LiSr6Tl in I4/mmm by r2SCAN => formation enthalpy -0.15 eV atom⁻¹
YSiS in P3m1 by PBEsol => formation enthalpy -1.41 eV atom⁻¹
La2Cu2SbP in P-6m2 by TM (remark: doubtful: it includes the strain energy of another functional's geometry) => formation enthalpy -0.87 eV atom⁻¹
zirconium silicon selenide in I4/mmm by r2SCAN => formation enthalpy -1.11 eV atom⁻¹
TiW in P42/mmc by PBEsol => formation enthalpy -0.03 eV atom⁻¹
LaFe2Ga in P63/mmc by PBEsol => formation enthalpy -0.16 eV atom⁻¹
Cu3NiO(PO4)2 in P21/c by r2SCAN+U => formation enthalpy -1.70 eV atom⁻¹
K2BaCeSe4 in P2/m by r2SCAN+rVV10 => formation enthalpy -1.87 eV atom⁻¹
Ti4AsN3 in P63/mmc by r2SCAN => formation enthalpy -1.65 eV atom⁻¹
Sb3O3Se in R-3 by r2SCAN => formation enthalpy -0.89 eV atom⁻¹
Y3AuO6 in P-1 by r2SCAN => formation enthalpy -3.00 eV atom⁻¹
BaTeSe in Amm2 by r2SCAN+rVV10 => formation enthalpy -1.49 eV atom⁻¹
Sr2NiRh3As4 in P-4m2 by r2SCAN => formation enthalpy -0.78 eV atom⁻¹
Zr2PdZn2 in C2/m by r2SCAN => formation enthalpy -0.39 eV atom⁻¹
CaB2S4 in I4/m by HSE06 => formation enthalpy -0.95 eV atom⁻¹
sigma-Ta2Al in P42/mnm by r2SCAN => formation enthalpy -0.30 eV atom⁻¹; vs observed: formation enthalpy -34.2 kJ/mol (298 K, Knudsen effusion mass spectrometry)
CsCdCuSe2 in Cmme by LDA (remark: doubtful: it includes the strain energy of another functional's geometry) => formation enthalpy -0.62 eV atom⁻¹
RbCeCoS3 in Cmcm by r2SCAN+rVV10 => formation enthalpy -1.57 eV atom⁻¹
VRh5Al4 in P4/mmm by r2SCAN => formation enthalpy -1.00 eV atom⁻¹
La2GeS5 in P21/c by r2SCAN+rVV10 => formation enthalpy -1.73 eV atom⁻¹
Sr8Mg2Au in C2/m by r2SCAN => formation enthalpy -0.13 eV atom⁻¹
Ba2YF8 in C2/m by r2SCAN => formation enthalpy -3.85 eV atom⁻¹
CaNbO3 in R3c by MS-PBEl (remark: doubtful: it includes the strain energy of another functional's geometry) => formation enthalpy -2.74 eV atom⁻¹
SnIn6Te10 in R-3m by r2SCAN+D3(BJ)-ATM => formation enthalpy -0.36 eV atom⁻¹
MgBe2Se3 in Fdd2 by r2SCAN => formation enthalpy -1.06 eV atom⁻¹
B5P2AsBi2 in C2 by PET-OMat-S (machine-learned potential) => formation enthalpy 0.26 eV atom⁻¹
carbon diselenide in Pa-3 by LAK (remark: doubtful: it includes the strain energy of another functional's geometry) => formation enthalpy 0.63 eV atom⁻¹
FeRuP3 in C2/m by r2SCAN+rVV10 => formation enthalpy -0.40 eV atom⁻¹
Cu3Au-type PdAu3 by HSEsol => formation enthalpy -0.10 eV atom⁻¹; vs observed: PdAu3 (alloy, Fm-3m): formation enthalpy -32 kJ/mol (298 K, direct reaction calorimetry)
YAu2Ga3 in P6/mmm by MS2 (remark: doubtful: it includes the strain energy of another functional's geometry) => formation enthalpy -0.52 eV atom⁻¹
CaAu3Si in I4mm by PBEsol => formation enthalpy -0.53 eV atom⁻¹
NiFeB in I4/mcm, randomly mixed alloy by r2SCAN => formation enthalpy -0.23 eV atom⁻¹